First-principles data

Ir₆Ta₅Mg [Immm] / r2SCAN / average Mg Bader charge: 1.62 e / average Ta Bader charge: 1.38 e / average Ir Bader charge: -1.42 e
chalcopyrite CuTlSe₂ / HSEsol / unit cell dimension a: 5.805 Å / c: 11.753 Å [observed: a = 5.844, c = 11.65 Å (chalcopyrite, L.T., 298 K)]
InPd₅As [P4/mmm] / r2SCAN + SOC (remark: The undoped crystal's own electrons and holes change the coefficient by 10 μV/K or more up to 10²⁰ per cm³ at 300 K, up to 10²¹ at 600 K and up to 10²¹ at 900 K, and the second set's often at heavier doping and lower temperature too. Those values, of which some even have their sign reversed, hang on the overlap, and on giving electrons and holes the same relaxation time. r2SCAN can close a real gap) / thermoelectric power of the undoped crystal at room temperature: -2 μV K⁻¹ / thermoelectric power of the undoped crystal at 600 K: -1 μV K⁻¹ / thermoelectric power of the undoped crystal at 900 K: 0 μV K⁻¹
In₂TeO₆ [P321], Cr_In center, site 3f at 0.71 0 0.5 / r2SCAN with HSE06 band edges (remark: further charges may be stable) / zero-phonon transition energy for hole capture by the q = 0 defect: 1.74 eV / reorganization energy for hole capture by the q = 0 defect: 0.71 eV / ⟨ħω⟩ (h⁺ capture, initial q = 0): 65 meV / lower limit on the Huang–Rhys factor for hole capture by a center of charge 0: 10.9 / classical barrier for nonradiative hole capture in charge state 0: 0.37 eV / luminescence peak if a centre of charge 0 captures a hole radiatively: 1.03 eV
Ga₅Sc₃O₁₂ [Ia3̄d] / derived from DFT (r2SCAN) / energy gap E_g of the r²SCAN calculation used as input to G₀W₀: 4.23 eV
In₅S₅Cl [P2₁/m] / r2SCAN / V/N: 24.4 Å^3/atom [observed: volume 23.65 Å³/atom (diffraction)]
Pb₄MgS₃Se₂ [I4/mmm] / r2SCAN / formation energy per atom: -0.82 eV atom⁻¹
Ni₃Na₂O₆ [P1̄] / HSE06 / calculated VBM–CBM gap: 0.14 eV
RhRb₂Cs₂O₄ [C2/m] / r2SCAN / 11 component of the elastic stiffness tensor in Voigt notation: 47.0 GPa / 12 component of the elastic stiffness tensor in Voigt notation: 22.2 GPa / 13 component of the elastic stiffness tensor in Voigt notation: 26.4 GPa / 22 component of the elastic stiffness tensor in Voigt notation: 71.5 GPa / 23 component of the elastic stiffness tensor in Voigt notation: 15.8 GPa / 33 component of the elastic stiffness tensor in Voigt notation: 56.8 GPa
Pt₂Pd₃Fe₂ [C2/m] / r2SCAN / ρλ figure of merit along the worst transport axis: 17.2 ×10⁻¹⁶ Ω m² / current spin polarisation P: 55 %
AuFe₂O [Ima2] / r2SCAN / D(E_F) with spin-orbit interaction: 0.33 per eV per atom
BaPdS₂O₈ [C2/m], V_O center, site 8j at 0.0 0.26 0.31 / r2SCAN with HSE06 band edges (remark: further charges may be stable) / zero-phonon transition energy for hole capture by the q = -1 defect: 2.89 eV / reorganization energy for hole capture by the q = -1 defect: 1.04 eV / ⟨ħω⟩ (h⁺ capture, initial q = -1): 61 meV / lower limit on the Huang–Rhys factor for hole capture by a center of charge -1: 17.0 / classical barrier for nonradiative hole capture in charge state -1: 0.82 eV / luminescence peak if a centre of charge -1 captures a hole radiatively: 1.85 eV
CuMnCl5 [C2/c] / r2SCAN+U+rVV10 / V/N: 22.6 Å^3/atom
La₂SiO₅(100) on top of YF₃(101) / r2SCAN+rVV10 / ideal work of separation: 1.23 J/m^2 / shortest nearest-neighbour distance across the interface: 2.19 Å / potential step due to the interface dipole: -1.56 eV
MgAg6Sn [Pmm2], (201) surface / r2SCAN / surface energy: 0.77 J/m^2
Ni₇Mn [Fm3̄m], at 8 GPa / OFR2 / net magnetization: 0.98 μB/atom
RuCo₃Sr₂Ge₄ [P4̄m2] / r2SCAN / bulk elastic modulus: 76 GPa
amorphous Si44La36Al20 oxide / a learned potential / volumetric mass density: 4.016 g/cm3 / total atom concentration: 69.05 atoms/nm³ / mean coordination of the cations: 5.192
Ga₃NiMg₄ [Pmm2] / r2SCAN / shear modulus of elasticity: 33.1 GPa / modulus of elasticity: 84.1 GPa / Poisson's ratio ν: 0.27 / ρ_calc: 4.28 g/cm3 / bulk modulus B: 56.8 GPa / universal anisotropy index A^U: 1.3
Al₃FeSr [Pm3̄m] / r2SCAN / strontium site moment: 0.06 μ_B / iron site moment: 0.94 μ_B
Al₄Fe₃Mn₂ [P3̄m1] / LDA / V/N: 11.4 Å^3/atom
InAuNi₂ [P4/mmm], on the lattice of Pd2AuIn / optPBE-vdW / softest optical mode frequency at q = 0 (negative if unstable): 49.53 1/cm
Mg2Cd2SeS3 [P1] / PBEsol / polycrystalline shear modulus in the Voigt-Reuss-Hill approximation: 16.02 GPa / E_VRH: 43.80 GPa / maximum zone-centre phonon frequency ω_max of the modelled cell: 353.6 1/cm / E_mix (ref. MgCdS₂ and MgCdSe₂, both P1): 3.310 meV/atom / Poisson's ratio (Voigt–Reuss–Hill average): 0.367 / aggregate compressional wave velocity V_P: 4.405 km/s
Fm-3m Au(100) on P42/mbc PdSe(001) / r2SCAN+rVV10 (remark: this method failed a lab check: work of separation) / ideal work of separation: 1.77 J/m^2